Calculated properties

Crystal  Space group  System  Theory  Remark  Result  measured
ordered AgIn0.5Ga0.5  No. 123  -  r2SCAN+rVV10+SOC  -  heat of formation 0.05 eV atom⁻¹  -
ZnFe3C  No. 166  -  r²SCAN  -  magnetization M 0.00 μ_B/atom  -
ordered In0.5Ga0.5N  No. 115  -  PET-MAD-S 1.6 (machine-learned potential)  -  lattice thermal conductivity at 300 K, averaged over x, y and z 70.56 W/m·K; in-plane (⊥ c) lattice thermal conductivity at 300 K 78.94 W/m·K; lattice thermal conductivity κL along c at 300 K 53.78 W/m·K; mean phonon thermal conductivity κph at 300 K, excluding phonon-isotope scattering 74.57 W/m·K  -
2H beta-GaSe  -  -  rev-vdW-DF2  -  average volume per atom 25.1 Å³ per atom  volume 24.13 Å³/atom (diffraction)
ordered AlAs0.5P0.5  No. 115  superlattice with a 2 + 2 repeat  PET-OMat-S+D3(BJ) (machine-learned potential)  -  average volume per atom 21.5 Å³ per atom  -
MgSiS3  R-3  -  LDA  -  electron band mass 0.47 m₀  -
VInBa2O6  No. 225  -  SevenNet-l3i5 (machine-learned potential)  -  average volume per atom 14.0 Å³ per atom  -
Pb2Na2O3  No. 155  -  r²SCAN  -  average volume per atom 18.7 Å³ per atom  -
PbWO4  I41/amd  -  r²SCAN  -  heat of formation -2.03 eV atom⁻¹  PbWO4 (I41/a): formation enthalpy -1121 kJ/mol, or -1.9369 eV/atom (298 K)
WTa4Te2  No. 139  -  r2SCAN+rVV10, for the best-conducting or the mean polarisation  -  lowest plasmon energy for the most conductive or the average polarisation 21.18 eV  -
ZrHfSrBaO6  No. 99  -  r2SCAN+rVV10  -  magnetization M 0.00 μ_B/atom  -
SnV2Sb3  No. 63  -  r²SCAN  -  theoretical density 7.73 g/cm³; cohesive energy per atom 3.49 eV atom⁻¹; total density of states (TDOS) at EF 0.42 per eV per atom  -
KBr·2H2O  No. 122  -  r²SCAN  -  high-frequency dielectric constant ε∞ (r2SCAN) 2.33  -
Pd2SbTe  P-6m2  -  PBEsol, quasi-harmonic to first order  -  mean linear thermal expansivity at 300 K calculated with the PBEsol functional 12.1 ×10⁻⁶ K⁻¹; average linear thermal expansion coefficient from 300 to 1000 K calculated with PBEsol 12.4 ×10⁻⁶ K⁻¹; PBEsol Grüneisen parameter γ at 300 K 2.14; αV BT (300 K, PBEsol) 4.23 MPa/K  -
AgW3  No. 221  -  PET-OMat-S (machine-learned potential)  -  average volume per atom 16.2 Å³ per atom  -
zinc-blende GaP  F-43m  at 1.5 GPa  GGA-PBE  -  theoretical bandgap energy 1.56 eV  GaP (zinc blende, F-43m) at ambient pressure: band gap 2.34 eV (10 K)
Al13Co2Ge  No. 38  -  GGA-PBE  -  average volume per atom 15.5 Å³ per atom  -
Li2CN2  I4/mmm  at 3 GPa  GGA-PBEsol  -  elastic constant C13 57.69 GPa; elastic constant C33 167.0 GPa; elastic constant C44 1.58 GPa; Poisson's ratio (Voigt–Reuss–Hill average) 0.421  -
Sn2Co4FeTi  No. 123  -  r²SCAN  the magnetic order is undecided  largest local moment 3.20 μB; spontaneous magnetization 0.86 T; Fermi-level spin polarization magnitude 100 %; min(E_non-FM) − EFM 3 meV per magnetic atom  -
B2 AlCo  No. 221  (001) in-plane biaxial strain of -0.8%  GGA-PBE  -  average volume per atom 11.5 Å³ per atom  -
TaCoO4  No. 13  -  r²SCAN  -  high-frequency dielectric constant ε∞ (r2SCAN) 7.25  -
SnIr2Gd  No. 225  -  GGA-PBE  -  average volume per atom 19.0 Å³ per atom  -
alpha-GeSe  No. 62  isolated sheet, 2-layer  HSE06@PBE  -  conduction band minimum below the vacuum level 3.30 eV  GeSe (Pnma): surface electron affinity 4.27 eV (ionisation energy less the band gap)
ordered Rb0.25Li0.75I  No. 221  -  GGA-PBEsol  -  theoretical bandgap energy 3.32 eV  -